Computed values

At the DFT (r2SCAN) level, a (0001)-oriented surface of As2S9 in R32 shows a surface ionization potential (IP) of 6.26 eV.
According to r²SCAN+rVV10 and r²SCAN, ZnInAlSe4 in I-4 has a dominant Raman mode frequency of 138 cm⁻¹, a percent area of the most intense Raman band of 39, an absolute Raman scattering efficiency of the strongest line of 1800 ×10⁻⁹ per cm per sr, a total Raman scattering efficiency of 4700 ×10⁻⁹ per cm per sr and an average electronic dielectric constant of 6.24.
At the DFT (r2SCAN) level, Bi_Sb (8-fold site) in BaCaZnSb2 in Cmc2_1 (1/12 substitution) shows a substitution energy of 0.45 eV.
At the DFT (r2SCAN) level, L10 FePd shows an optical reflectivity R at 450 nm of 56 %, an optical reflectivity R at 550 nm of 59 %, an optical reflectivity R at 633 nm of 63 % and an optical reflectivity R at 650 nm of 63 %.
According to DFT (LDA), Ti3AlN in Cmcm has a bulk modulus B_0 of 164 GPa.
According to PBEsol+D3(BJ), Zn4InGaO7 in P6_3/mmc (biaxially strained by -3.6% in the (11-20) plane) has a calculated lowest direct bandgap of 1.015 eV.
At the r²SCAN+U level, NiP2O6 in C2/c (600 K) shows a lattice contribution to the thermal conductivity along a within one grain of size 100 nm of 2.7 W m⁻¹ K⁻¹, a b-axis κ_ph within one 100 nm crystallite of 2.4 W m⁻¹ K⁻¹ and a grain-interior phonon thermal conductivity parallel to c at 100 nm grain size of 5.7 W m⁻¹ K⁻¹.
At the r²SCAN+rVV10 level, C16H16BLiO20 in I-4 shows a cell volume per atom of 9.9 A^3/atom.
According to r²SCAN shifted to the HSE06 gap + SOC, CsAgPb2Cl6 in P1 has a refractive index in the long-wavelength limit of 2.00, a high-frequency dielectric constant ε_∞ of 4.00, an optical constant n at 589 nm of 2.10, an optical birefringence (λ → ∞) of 0.064, a refractive-index anisotropy at 589 nm of 0.085 and an Abbe number V_d of 11.
According to r²SCAN+rVV10, RbSnSb in R3m has an in-plane (ab) electron effective mass of 0.21 m₀ and an electron m* (∥ c) of 0.45 m₀.
In experiments on unstrained MoTe2 (P63/mmc), the smallest direct gap is 1.06 eV (spectroscopic ellipsometry). According to hybrid DFT (HSE06), MoTe2 in P-6m2 (+1% biaxial strain in the (0001) plane) has a calculated lowest direct bandgap of 1.455 eV.
At the MS-B86bl level, WMo2S2Se4 in Cm (remark: doubtful: it includes the strain energy of another functional's geometry) shows a formation energy from the elements of -0.62 eV atom⁻¹.